Simulation summary

## Hf2Ni2Si3 (space group Cmcm)
r2SCAN with the coupling to phonons results
r2SCAN Sommerfeld coefficient: 8.88 mJ/(mol K²)

## Y2HfNiCu2Al3 (space group Amm2)
r2SCAN meta-GGA results
formation enthalpy: -0.51 eV per atom

## stannite CuZn2GaS4, p-type carriers
r2SCAN+SOC results
Seebeck coefficient at 600 K and a carrier concentration of 1e+18 cm⁻³: 728 μV/K
Seebeck coefficient at 600 K and a carrier concentration of 1e+19 cm⁻³: 530 μV/K
Seebeck coefficient at 600 K and a carrier concentration of 1e+20 cm⁻³: 336 μV/K
Seebeck coefficient at 600 K and a carrier concentration of 1e+21 cm⁻³: 163 μV/K

## PdSeO4 (space group C2/c), n-type carriers
HSE06+SOC results
Seebeck coefficient at room temperature and a carrier concentration of 1e+18 cm⁻³: -747 μV/K
Seebeck coefficient at room temperature and a carrier concentration of 1e+19 cm⁻³: -549 μV/K
Seebeck coefficient at room temperature and a carrier concentration of 1e+20 cm⁻³: -353 μV/K
Seebeck coefficient at room temperature and a carrier concentration of 1e+21 cm⁻³: -168 μV/K

## Fr2ReI6 (space group Fm-3m)
r2SCAN+rVV10 results
total magnetic moment per atom: 0.00 μB/atom

## La7Co2In2 (space group Cmmm)
r2SCAN meta-GGA results
L* (CIELAB colour): 78
a* (CIELAB colour): 0.00
CIELAB b*: 1
C*: 1

## K3FeO3 (space group C2/m)
r2SCAN+U results
volume per atom: 17.9 Å³/atom
measured: volume 18.04 Å³/atom (diffraction)

## Ti6AuGa5 (space group Immm)
r2SCAN meta-GGA results
slope of ln(magnetic moment) vs. ln(volume): 3.23
bulk modulus −V(∂P/∂V): 125 GPa

## Al7As5Sb2 (space group R3m), at 1.5 GPa
DFT (PBEsol) results
lowest Γ-point phonon frequency excluding acoustic modes (imaginary reported as negative): 33.19 cm^-1

## Sr(PF6)2 (space group P-4m2)
r2SCAN+rVV10 and r2SCAN results
centre of the most intense infrared absorption band: 815 cm^-1
IIR of the strongest band: 1770 km/mol
IR intensity summed over all modes: 4212 km/mol
highest infrared-active longitudinal optical mode frequency: 970 cm^-1

## MgZr2Ti (space group P4/mmm)
LAK results
volume per atom: 22.6 Å³/atom

## Hf3ZrGe4Sb4 (space group I4mm), 4 GPa
r2SCAN meta-GGA results
density of electronic states g(E) within roughly 0.4 eV on either side of the Fermi level: 0.308 states/eV per atom

## NaTlWCl6 (space group P-31c)
r2SCAN+U+rVV10 shifted to the HSE06 gap results
calculated optical absorption onset relative to Eg: 0.16 eV
photon energy at which the direct absorption coefficient reaches 10 μm⁻¹: 3.29 eV
coefficient of direct absorption for 589 nm light: 0.13 per μm
theoretical maximum power conversion efficiency of a 0.5 μm thick solar cell from direct absorption: 12.2 %

## Zn2Sn2AsP3 (space group C2), O atom occupying an As lattice site (OAs)
r2SCAN with HSE06 band edges results
zero-phonon line for electron capture in charge state 0: 0.78 eV
E_rel (e⁻ capture at q = 0): 0.53 eV
mean phonon energy ħω for electron capture at q = 0: 14 meV
lower limit of the Huang-Rhys parameter for electron capture at q = 0: 37.9
classical NMP barrier (e⁻ capture, initial charge state 0): 0.03 eV

## Sc3Mg2Al (space group P4/mmm)
r2SCAN meta-GGA results
interband ε2 at 3 eV: 8.4
interband ε2 at 5 eV: 8.4

## YFe6Si6 (space group P6/mmm)
PBEsol+DMFT results
largest screened d-shell local moment in the paramagnetic phase: 0.926 μ_B
largest instantaneous d-electron local moment: 1.901 μ_B